DFT results

PBEsol+DMFT gives Ni6HfAl (P-6m2) a γ of 10.896 mJ/(mol K²). r²SCAN gives Sr2Cu3AgP4 (P-4m2) an E above hull of 81 meV per atom, a cohesive energy Ec of 3.75 eV per atom, a total DOS at the Fermi energy of 0.38 per eV per atom, a bare Sommerfeld coefficient of 9.1 mJ/(mol K²) and a crystallographic density Dx of 5.63 g/cc. r2SCAN, harmonic, at constant volume predicts that NaIrP (P4/nmm) has a lattice specific heat at 298 K in the harmonic approximation (r2SCAN) of 68.7 J/(mol K). r²SCAN gives rhombohedral SnP₃ (R-3m, rhombohedral) a lattice vibrational entropy at 50 K of 11.2 J/(mol K), a lattice vibrational entropy at 100 K of 36.0 J/(mol K), a lattice vibrational entropy at 200 K of 80.4 J/(mol K), a lattice vibrational entropy at 298 K of 114.0 J/(mol K), a lattice vibrational entropy at 600 K of 179.2 J/(mol K) and a lattice vibrational entropy at 1000 K of 229.2 J/(mol K). r²SCAN predicts that hexagonal TiAs (P6₃/mmc, hexagonal) has a Cp at 300 K of 47.2 J/(mol K), a gravimetric heat capacity (T = 300 K) of 0.384 J/(g K) and an electronic heat capacity of 0.6 J/(mol K). PBEsol+DMFT gives Ir2Co3PtAl2 (Pmmm) (+0.5% biaxial strain in the (001) plane) a γ of 56.552 mJ/(mol K²). r²SCAN gives orthorhombic NaSi₂N₃ (Cmc2₁, orthorhombic) a constant-volume heat capacity (Cv, 50 K) of 4.8 J/(mol K), a constant-volume heat capacity (Cv, 100 K) of 25.2 J/(mol K), a constant-volume heat capacity (Cv, 200 K) of 64.2 J/(mol K), a constant-volume heat capacity (Cv, 298 K) of 90.6 J/(mol K), a constant-volume heat capacity (Cv, 600 K) of 127.2 J/(mol K) and a constant-volume heat capacity (Cv, 1000 K) of 140.4 J/(mol K). r²SCAN gives tetragonal Sc₃TaRh₄ (P4/mmm, tetragonal) an E above hull of 58 meV per atom, a cohesive energy Ec of 6.10 eV per atom, a total DOS at the Fermi energy of 0.58 per eV per atom, a bare Sommerfeld coefficient of 10.88 mJ/(mol K²), a crystallographic density Dx of 9.19 g/cc and a ΔHf (incl. SOC) of -0.879 eV per atom. PBEsol+DMFT predicts that the (110) surface of Ti2TaZn (P4/mmm) (9.1 Å film) has a γ of 14.496 mJ/(mol K²). r²SCAN predicts that tetragonal VPt₂Zn (P4/mmm, tetragonal) has an E above hull of 0.0 meV per atom, a cohesive energy Ec of 5.04 eV per atom, a total DOS at the Fermi energy of 0.36 per eV per atom, a bare Sommerfeld coefficient of 3.44 mJ/(mol K²), a crystallographic density Dx of 14.7 g/cc and a ΔHf (incl. SOC) of -0.642 eV per atom. r2SCAN, harmonic, at constant volume predicts that tetragonal LiBO₂ has a lattice specific heat at 298 K in the harmonic approximation (r2SCAN) of 53.2 J/(mol K). As measured, LiBO2 (P21/c) has a heat capacity of 59.8 J/(mol K) (298.15 K). r2SCAN, harmonic, at constant volume gives tetragonal SmAg₂Ge₂ (I4/mmm, tetragonal) a lattice specific heat at 298 K in the harmonic approximation (r2SCAN) of 120.5 J/(mol K). When SmAg2Ge2 (I4/mmm) is measured, the heat capacity is 122 J/(mol K) (single crystal, 300 K, calorimetry). r²SCAN predicts that η-W₃Ni₃C has a lattice vibrational entropy at 50 K of 15.4 J/(mol K), a lattice vibrational entropy at 100 K of 58.8 J/(mol K), a lattice vibrational entropy at 200 K of 137.9 J/(mol K), a lattice vibrational entropy at 298 K of 195.3 J/(mol K), a lattice vibrational entropy at 600 K of 308.7 J/(mol K) and a lattice vibrational entropy at 1000 K of 395.5 J/(mol K). PBEsol+DMFT gives hexagonal LuNiPb (P6₃mc, hexagonal) a γ of 9.621 mJ/(mol K²). r²SCAN predicts that tetragonal Ti₆Ga₂N (I4/mmm, tetragonal) has an E above hull of 62 meV per atom, a cohesive energy Ec of 5.03 eV per atom, a total DOS at the Fermi energy of 0.65 per eV per atom, a bare Sommerfeld coefficient of 13.86 mJ/(mol K²) and a crystallographic density Dx of 5.49 g/cc. PBEsol+DMFT predicts that the (11-20) hexagonal Zr₃NbC₂N₂ surface (P-6m2, hexagonal) (7.9 Å film) has a γ of 6.992 mJ/(mol K²). r²SCAN gives Sr4Ir6O19 (I23) an E above hull of 0.0 meV per atom, a cohesive energy Ec of 5.14 eV per atom, a total DOS at the Fermi energy of 0.20 per eV per atom, a bare Sommerfeld coefficient of 13.6 mJ/(mol K²), a crystallographic density Dx of 7.53 g/cc and a ΔHf (incl. SOC) of -1.582 eV per atom. r²SCAN gives orthorhombic HfTa₂Ga (Cmcm, orthorhombic) an E above hull of 75 meV per atom, a cohesive energy Ec of 6.54 eV per atom, a total DOS at the Fermi energy of 0.83 per eV per atom, a bare Sommerfeld coefficient of 7.84 mJ/(mol K²), a crystallographic density Dx of 13.67 g/cc and a ΔHf (incl. SOC) of -0.266 eV per atom. r²SCAN gives orthorhombic Sc₃NiC₄ (Immm, orthorhombic) an Eliashberg coupling constant λ of 0.27, a share of the total EPC constant due to the three lowest-frequency phonon branches of 16 %, a critical temperature for superconductivity of 0.00 K, an anisotropic superconducting transition temperature of 0.00 K, a phonon-enhanced Sommerfeld coefficient of 5.2 mJ/(K² mol of formula units) and a sum of the spin-up and spin-down DOS at the Fermi energy of 0.22 per eV per atom. In experiments on it, the Sommerfeld coefficient is 7.704 mJ/(mol K²) (specific heat). r2SCAN+rVV10 gives monoclinic Al₂Si₂O₅(OH)₄ (Cc, monoclinic) a lattice vibrational entropy at 50 K of 7 J/(mol K), a lattice vibrational entropy at 100 K of 34 J/(mol K), a lattice vibrational entropy at 200 K of 114 J/(mol K), a lattice vibrational entropy at 298 K of 196 J/(mol K), a lattice vibrational entropy at 600 K of 398 J/(mol K) and a lattice vibrational entropy at 1000 K of 580 J/(mol K). Experimentally, it has a standard entropy of 47.1 cal/(mol K) (dickite, 298 K). r²SCAN predicts that hexagonal Ti₃Ni₂In₃ (P-62m, hexagonal) has an E above hull of 47 meV per atom, a cohesive energy Ec of 4.14 eV per atom, a total DOS at the Fermi energy of 0.65 per eV per atom, a bare Sommerfeld coefficient of 12.24 mJ/(mol K²) and a crystallographic density Dx of 7.52 g/cc. r²SCAN gives tetragonal Fe₄Ni₁₅Ru (P4/mmm, tetragonal) an E above hull of 22 meV per atom, a cohesive energy Ec of 4.82 eV per atom, a total DOS at the Fermi energy of 0.68 per eV per atom, a bare Sommerfeld coefficient of 31.8 mJ/(mol K²) and a crystallographic density Dx of 9.09 g/cc. r2SCAN+rVV10 predicts that monoclinic MnTiTe₄ (P2/m, monoclinic) has an E above hull of 27 meV per atom, a cohesive energy Ec of 3.66 eV per atom, a total DOS at the Fermi energy of 0.41 per eV per atom, a bare Sommerfeld coefficient of 5.82 mJ/(mol K²), a crystallographic density Dx of 6.25 g/cc and a ΔHf (incl. SOC) of -0.594 eV per atom. r²SCAN predicts that monoclinic CaPdSi (P2₁/c, monoclinic) has a lattice vibrational entropy at 50 K of 9.3 J/(mol K), a lattice vibrational entropy at 100 K of 31.2 J/(mol K), a lattice vibrational entropy at 200 K of 69.3 J/(mol K), a lattice vibrational entropy at 298 K of 95.7 J/(mol K), a lattice vibrational entropy at 600 K of 146.1 J/(mol K) and a lattice vibrational entropy at 1000 K of 183.9 J/(mol K).